With LDA, we obtain for tetragonal RbMgH2F (P4/mmm) a lowest optical phonon at the zone centre (negative if imaginary) of 169.1 cm⁻¹, a mean electronic relative permittivity of 3.200, a long-wavelength refractive index (mean over directions) of 1.789 and a birefringence (extraordinary less ordinary index) of -0.094. With r2SCAN, we obtain for tetragonal LiCoGe (P4/nmm) a states at the Fermi level of 0.28 per eV per atom. With HISS, we obtain for the (010) triclinic InGaB2As4 surface (P1) (7.4 Å thin film) a surface electron affinity of 4.3 eV. With r2SCAN, we obtain for orthorhombic dicalcium ruthenate (Cmce) a volume of 12 Å³/atom. Experiment gives Ca2RuO4 (Pbca) a volume of 12.69 Å³/atom (diffraction). With DD-RSH-CAM, we obtain for a Zr_i center in tetragonal Zr3TiO8 (I-42m) a transition level above valence band (+4/+3) of 3.99 eV and a transition level below conduction band (+4/+3) of 2.14 eV. Calculations on orthorhombic LaMgCu2 (Pmmn) with r2SCAN yield a states at the Fermi level of 0.74 per eV per atom. Calculations on Zr2S (Pnma) with r2SCAN yield a resistivity times mean free path along worst axis of 40.5 ×10⁻¹⁶ Ω m². Calculations on rhombohedral CdIn4Sb4S (R3m) with r2SCAN yield a volume of 33 Å³/atom. Calculations on trigonal Zr3C2 (P-3m1) (-1.5% equibiaxial strain in (11-20)) with r2SCAN (remark: without LO-TO splitting) yield a top optical phonon of 576 cm-1. With r2SCAN, we obtain for orthorhombic Sr2Ni2Ir (Immm) a magnetisation of 0.021 T and a spin polarisation at Fermi level of -22 %. Calculations on monoclinic SrCaCe2As4 (P2/m) with r2SCAN+rVV10 yield a distance to the next valence band of 0.00 eV. With r2SCAN+rVV10, we obtain for tetragonal MnInAlTe4 (I-4) (temperature: 300 K) a lattice thermal conductivity of 3.5 W/(m K), an isotopically pure lattice thermal conductivity of 3.6 W/(m K), a lattice thermal conductivity in 100 nm grains of 1.9 W/(m K), a lattice thermal diffusivity of 3.0 mm²/s, an isochoric heat capacity of 1.19 MJ/(m³ K) and a heat capacity weighted anharmonic linewidth percent of frequency of 1.2. Calculations on Sr2CoIrO6 (P-1) with r2SCAN+U yield a nearest neighbours (Ir–O) of 1.93 Å, a nearest neighbours (Co–O) of 2.03 Å and a nearest neighbours (Sr–O) of 2.50 Å. Calculations on C24H16CuF6O4 (P-1) with r2SCAN+rVV10 yield a net moment of 0.0 μB/atom. With r2SCAN, we obtain for a single Gd ↔ W site swap in orthorhombic Gd2WO6 (P212121) (charge: 0) an energy to exchange two nearby atoms of 3.37 eV. Calculations on orthorhombic Rh2Si (Pnma) with r2SCAN yield an elastic constant (C11) of 247 GPa, an elastic constant (C12) of 192 GPa, an elastic constant (C13) of 226 GPa, an elastic constant (C22) of 375 GPa, an elastic constant (C23) of 211 GPa and an elastic constant (C33) of 370 GPa.